DFT results

- triclinic C14H12O8S4 in P-1, #2: PET-OMat-S+D3(BJ) (machine-learned potential) V/N 11.2 A^3/atom [measured: volume 11.43 Å³/atom (100 K, diffraction)]
- Zn2SnSiO6 in R3, +3.6% biaxial strain in the (11-20) plane: r2SCAN+rVV10 V/N 10.2 A^3/atom
- AmOBr in P4/nmm: r2SCAN V/N 21.9 A^3/atom [measured: volume 20.20 Å³/atom (diffraction)]
- tetragonal SrPd2InSn in P4/nmm, #129: r2SCAN V/N 23.3 A^3/atom
- Pd3Ga in Pm-3m: PBEsol V/N 14.4 A^3/atom
- Ru0.5Bi1.5Te3 in R-3m, #166, random substitutional alloy: r2SCAN+rVV10 V/N 31.8 A^3/atom
- tetragonal CaY3Ag4 in P4/mmm, #123: r2SCAN V/N 24.0 A^3/atom
- tetragonal Sn2Si5C in I-4, #82: r2SCAN V/N 19.8 A^3/atom